Mg2(OH)3Cl (space group Pm, monoclinic) was studied in rev-vdW-DF2, where its net moment equals 0.00 μB per atom.
Sr3(BO3)2 (space group R-3c, rhombohedral) was studied in r2SCAN+rVV10, where its hole mass in the heaviest direction equals 12.01 mₑ, its holes' distance to the next band at their edge equals 0.13 eV, its electrons' least distance to the next band, among the states near their edge equals 1.00 eV, its holes' least distance to the next band, among the states near their edge equals 0.00 eV, its distance from the electrons' edge to the other spin's equals 0.00 eV and its distance from the holes' edge to the other spin's equals 0.00 eV.
Within r2SCAN, BaGeF6 (space group R-3m, rhombohedral) is found to have a volume of 13.8 Å³ per atom. In the lab, it shows a volume of 13.63 Å³/atom (diffraction).
Th8Mo4O15(O2)(PO4)8 (space group P1) was studied in r2SCAN+U, where its calculated band gap equals 3.47 eV.
Within r2SCAN, ZrVAs (space group I4/mmm, tetragonal) is found to have a largest atomic moment of 1.15 μB, a magnetisation of 0.00 T, a size of the spin polarisation at Fermi level of 0.0 % and a lead of parallel spins over the best other order of -34 meV per magnetic atom.
Mo2N (space group I41/amd) was studied in r2SCAN, where its net moment equals 0.00 μB per atom.
NdMn2Si2 (space group I4/mmm, tetragonal) was studied in r2SCAN (remark: 4f moments left out), where its largest atomic moment equals 3.42 μB, its magnetisation equals 0.00 T, its size of the spin polarisation at Fermi level equals 0.0 % and its lead of parallel spins over the best other order equals -82 meV per magnetic atom. Measurements on it find an ordered moment of 2.83 μB (for Nd, 1.6 K, neutron diffraction) and a saturation moment per atom of 1.03 μB (ThCr2Si2 type, powder, 4.2 K, at 20 kOe, Faraday method).
Mn4Co4SiP3 (space group Pm, monoclinic) was studied in r2SCAN, where its net moment equals 1.12 μB per atom.
GeNbS4 (space group P-3m1, trigonal) was studied in a learned potential, on a structure that the potential relaxed and DFT didn't, where its volume by a learned potential, on a structure that it relaxed and DFT didn't equals 19.03 Å³ per atom, its formation energy by a learned potential, on a structure that it relaxed and DFT didn't equals -0.716 eV per atom and its energy above rivals by a learned potential, on a structure that it relaxed and DFT didn't equals 92 meV per atom.
Within PBEsol+DMFT at 600 K, RbFeF4 (space group P-62m, hexagonal) (double counting: following, kelvin: 600) is found to have a magnetic ions' share of the states at the poorer edge of the gap by DMFT, taken as 0 if there is no gap or a wide band sets it of 51 %.
Sc2Fe3Co (space group R-3m, rhombohedral) (double counting: fixed, kelvin: 600) was studied in PBEsol+DMFT at 600 K with a fixed double counting, paramagnetic, where its paramagnet's gap by DMFT equals 0.0 eV, its mass enhancement by DMFT equals 2.3, its electronic heat capacity coefficient γ by DMFT, per formula unit equals 60.5 mJ/(mol K²), its paramagnet's largest lasting local moment along one axis by DMFT equals 1.1 μB and its largest instantaneous local moment along one axis by DMFT equals 2.09 μB.
Within r2SCAN, TlBAs2 (space group I-42d) is found to have a density of 7.41 g/cm³, an energy above competing phases of 230 meV/atom and a cohesive energy of 3.35 eV/atom.
Within PBE, Ta3Nb3InSn (space group R3) is found to have a density of 11.59 g/cm³, an energy above competing phases of 75 meV/atom, a cohesive energy of 6.37 eV/atom and a states at Fermi level of 1.31 per eV per atom.
Fe2NiRh4Sn (space group I4/mmm) was studied in r2SCAN, where its net moment equals 1.24 μB per atom.
Within PBEsol, an isolated sheet of MoReS4 is found to have a work function of 4.50 eV.
FrTlSnBr6 (space group F-43m, cubic) was studied in HSEsol, where its volume equals 33.8 Å³ per atom.
La3Si3F2 (space group Amm2, orthorhombic) was studied in r2SCAN+rVV10, where its density equals 5.40 g/cm³, its cohesive energy equals 5.65 eV/atom and its states at Fermi level equals 0.242 per eV per atom.
An isolated sheet of α-AgF2 (1 layer) was studied in PBE+D3, where its cleavage energy equals 0.69 J/m².
Within r2SCAN, Sc2Au3Zn (space group C2/m, monoclinic) (no spin) is found to have a calculated band gap of 0.00 eV.
NaCaN (space group F-43m, cubic) was studied in r2SCAN, where its energy of formation equals -0.45 eV per atom.
RbLaO2 (space group R-3m) was studied in PBEsol, where its lowest optical phonon at the zone centre (negative if imaginary) equals 62.15 cm⁻¹, its mean lattice thermal conductivity at 300 K equals 4.485 W/(m K), its lattice thermal conductivity across the c axis at 300 K equals 5.544 W/(m K), its lattice thermal conductivity along the c axis at 300 K equals 2.368 W/(m K) and its mean lattice thermal conductivity at 300 K with a single isotope of each element equals 4.505 W/(m K).
KAg(CO3)F (space group Ima2, orthorhombic) was studied in HSE06, where its band gap by HSE06 equals 1.62 eV.
Within r2SCAN, Zr6PtSb2 (space group P-62m) is found to have a volume of 22.0 Å³ per atom.
α′-NaV2O5 was studied in r2SCAN+rVV10, where its shear modulus equals 43 GPa and its Young's modulus equals 105 GPa.
Within PBE, cubic Mg2Si is found to have a calculated band gap of 0.20 eV. Measurements on it find a band gap of 0.77 eV (extrapolated to 0 K).
CsCuF4 (space group I4/mcm, tetragonal) was studied in HSE06, where its energy of formation equals -2.01 eV per atom.
RhNbO4 (space group I-4m2, tetragonal) was studied in vdW-DF-cx, where its net moment equals 0.00 μB per atom.
Within r2SCAN, Zr3Ni (space group Cmcm) is found to have a net moment of 0.00 μB per atom.
TaP (space group I41md, tetragonal) (at 4 GPa) was studied in PBE, where its volume equals 15.6 Å³ per atom.
w-BN was studied in PBE, where its hole mass (harmonic mean over directions) equals 0.694 m_e.
Pt2Si (space group I4/mmm) was studied in r2SCAN, where its volume equals 15.4 Å³ per atom. In the lab, it shows a volume of 15.49 Å³/atom (diffraction).
A H_i center in GdYCu4 (space group Imm2, orthorhombic) was studied in r2SCAN, where its binding energy of one added H atom equals 0.20 eV, its volume that one added H atom takes up equals 1.8 Å³ and its change of the cell's net moment with one H atom added equals 0.05 μB.